First-principles data

Q: What does r2SCAN give for the (010) surface of Y2CrB6 (Pbam)?
A: The workfunction is 4.2 eV.

Task: estimate the r2SCAN result for CaCu5-type LaCu5.
Answer: elastic shear modulus 30.8 GPa, E-modulus 84.3 GPa, ν 0.37, ρ 8.13 g/cm³, B 108 GPa and universal anisotropic index 0.01

Task: estimate the r2SCAN result for interstitial P diffusion in corundum aluminum(III) oxide (net charge +5) (remark: r2SCAN's barrier changed by +0.91 eV from the smaller supercell to the larger, so it may not be converged in the cell's size; this method missed its lab check).
Answer: 3D migration barrier 3.81 eV

Task: estimate the r²SCAN+rVV10 result for silver indium tin selenide (AgInSnSe4) (Imma, no. 74) (T = 300 K).
Answer: frequency at which the normalised accumulated lattice thermal conductivity for 100 nm crystallites reaches 50% 33 cm⁻¹ and frequency at which the normalised accumulated lattice thermal conductivity for 100 nm crystallites reaches 90% 110 cm⁻¹

Task: estimate the r²SCAN+rVV10 result for AgCd2AlSe4 (I-42m).
Answer: ρ 5.33 g/cm³, ΔE vs. competing phases -1 meV/atom and crystal binding energy relative to isolated atoms 3.26 eV per atom

Task: estimate the r²SCAN+U result for magnesium iron fluoride (MgFe2F6) (Pnnm, no. 58).
Answer: E_hull 55 meV/atom and ρ 3.69 g/cm³

Q: What does r2SCAN give for H at an interstitial site adjacent to substitutional O on the N site in beta-trisilicon tetranitride (P63/m, no. 176) (remark: the host may rearrange around O_N–H_i(-4); some electrons of O_N–H_i(-4) may be the host's own; O_N–H_i(-4) may not be converged; the host may rearrange around O_N(-3); some electrons of O_N(-3) may be the host's own)?
A: The pairing energy ((O_N–H_i)^{4-} from O_N^{3-} + H_i^{-}, energy released on pairing) is -0.61 eV.

Task: estimate the r2SCAN result for BaV2SiO8 (P-3, no. 147).
Answer: mh* (ab plane) 3.1 m₀ and effective mass of holes in the c direction 4.3 m₀

Q: What does r²SCAN+U+rVV10 give for CsMnSbCl6 (P312, no. 149)?
A: The Mn local moment is 4.50 Bohr magnetons.

Task: estimate the r2SCAN result for the Hf-Fe-Cu-Al compound Hf2FeCu3Al2 (P3m1, no. 156).
Answer: dNN(Cu–Al) 2.49 Å, dNN(Fe–Al) 2.50 Å, dNN(Hf–Cu) 2.68 Å and dNN(Hf–Fe) 2.69 Å

Task: estimate the r2SCAN result for cubic SrSnO3 (Pm-3m).
Answer: elastic shear modulus 102 GPa and E-modulus 254 GPa

Task: estimate the the study of a defect (r²SCAN, along one configuration coordinate) result for substitutional Si on the S site in niningerite (magnesium monosulfide).
Answer: defect emission linewidth (FWHM) at room temperature 0.46 eV and HR factor of the defect 17.3

Q: What does r2SCAN give for ScNiRuAl (Pmmm)?
A: The absolute value of the nuclear quadrupole coupling constant of nickel is 7.53 MHz, the highest nuclear quadrupole resonance frequency of nickel is 4.01 MHz, the main component Vzz of the EFG tensor at Ru is 8.69 ×10²¹ V/m², the asymmetry parameter η of the Ru EFG tensor is 0.22, the absolute value of the nuclear quadrupole coupling constant of ruthenium is 96.7 MHz and the highest nuclear quadrupole resonance frequency of ruthenium is 28.7 MHz.

Q: What does HSE06 give for aluminum bismuth sulfide (AlBiS) (Cmc21, no. 36) (-2% (001) biaxial strain)?
A: The calculated band-gap energy is 0.0 eV.

Q: What does r2SCAN give for the Ag-Cu compound Ag5Cu3 (I4mm, no. 107)?
A: The density of states within about 0.2 eV of the Fermi energy is 0.248 states/eV per atom.

Q: What does PBEsol+DMFT give for zirconium vanadium tungsten nitride (ZrV2WN2) (Pmma, no. 51)?
A: The calculated band-gap energy is 0.0 eV.

Q: What does r2SCAN give for scandium gallium oxide (ScGaO3) (C2/c, no. 15)?
A: The average linear thermal expansion coefficient at room temperature is 4.4 ppm/K, the mean coefficient of linear thermal expansion from 300 to 1000 K is 5.8 ppm/K, the mean linear CTE at room temperature (full QHA) is 4.4 ppm/K, the Gruneisen constant at room temperature is 0.81, the rate of pressure rise with temperature at constant volume at room temperature is 2.1 MPa/K and the zero-point volume expansion is 0.67 % of volume.

Q: What does r2SCAN give for Ba3YIn4 (P4/mmm)?
A: The volume dependence of the magnetic moment, ∂ln m/∂ln V is 5.51 and the B is 30.7 GPa.

Q: What does r2SCAN give for InWO4Cl (C2/m, no. 12)?
A: The calculated lowest direct energy gap with spin–orbit effects is 4.63 eV.

Task: estimate the PBEsol+DMFT result for Cs2RuBr2Cl4 (I4/mmm, no. 139).
Answer: long-time d-shell moment in the paramagnet (maximum over sites) 1.755 Bohr magnetons and largest unscreened (instantaneous) d-shell local moment 2.138 Bohr magnetons

Q: What does r²SCAN+rVV10 give for the cubic silicon(110)/perovskite yttrium scandate (100) interface?
A: The work of interfacial separation is 1.54 J/m², the smallest cross-interface atomic separation is 1.75 Å and the interface dipole is 2.81 eV.

Task: estimate the r²SCAN+rVV10 result for the tetragonal tungsten disilicide (001)/tetragonal AlInAs2(100) [zincblende (110)] interface (remark: this method failed a lab check: work of separation).
Answer: work of interfacial separation 1.55 J/m²

Q: What does r²SCAN + spin-orbit coupling give for SnP2Se3S3 (R3, no. 146) (remark: The undoped crystal's own electrons and holes change the coefficient by 10 μV/K or more up to 10¹⁸ per cm³ at 900 K, and the second set's often at heavier doping and lower temperature too. Those values hang on the gap, and on giving electrons and holes the same relaxation time. r2SCAN usually makes a gap too narrow. HSE06 gives these bands a gap of 1.51 eV)?
A: The σ/τ at zero doping and T = 600 K is 0.00037 ×10¹⁸ per Ω m s and the σ/τ at zero doping and T = 900 K is 0.018 ×10¹⁸ per Ω m s.

Q: What does r2SCAN give for strontium gold germanide (SrAu4Ge2) (C2/m, no. 12)?
A: The heat of formation is -0.4 eV per atom.

Task: estimate the r²SCAN+U result for thallium cerium fluoride (Tl5Ce2F12) (C2/m, no. 12).
Answer: saturation magnetisation μ_0M_s 0.031 T and spin polarisation at the Fermi level 100 %

Task: estimate the HSE06 result for thorium copper phosphide (ThCu2P2) (P-3m1, no. 164).
Answer: calculated band-gap energy 0.3 eV

Q: What does r2SCAN give for Sr2ZnSbO6 (P21/c, no. 14)?
A: The Zn local moment is 0.09 Bohr magnetons.

Task: estimate the r2SCAN result for barium copper palladium fluoride (BaCuPd2F8) (P-1, no. 2).
Answer: stiffness coefficient c24 -9.6 GPa, stiffness coefficient c25 -5.4 GPa, stiffness coefficient c26 -19.1 GPa, stiffness coefficient c34 -2.1 GPa, stiffness coefficient c35 -18.2 GPa and stiffness coefficient c36 -3.5 GPa

Q: What does r2SCAN give for the Y-Sc-Mg compound YScMg (I4mm, no. 107)?
A: The calculated band-gap energy is 0.0 eV.

Task: estimate the GW (G0W0@r²SCAN) result for Ge substituting for Mg in MgTe (F-43m) (1 in 27).
Answer: calculated largest spacing between adjacent energy levels near the Fermi level 2.426 eV and calculated occupied-unoccupied gap 2.426 eV
As measured, undoped MgTe (F-43m) has a band gap of 3.5 eV (quoted in the Experimental column of Table 1).

Task: estimate the r²SCAN with HSE06 band edges result for substitutional O on the N site in lanthanum magnesium niobium nitride (LaMg2NbN4) (Pmn21, no. 31) (at (0.22, 0.66, 0.61) on the 4b Wyckoff position) (remark: further charges may be stable).
Answer: number of unpaired electrons per defect of charge +1 0.00 and number of unpaired electrons per defect of charge 0 1

Task: estimate the r²SCAN+rVV10 result for C6H8Cl2F3N3 (Cmcm).
Answer: electron effective mass me* along the c direction 3.0 m₀ and electron m* (∥ a) 37 m₀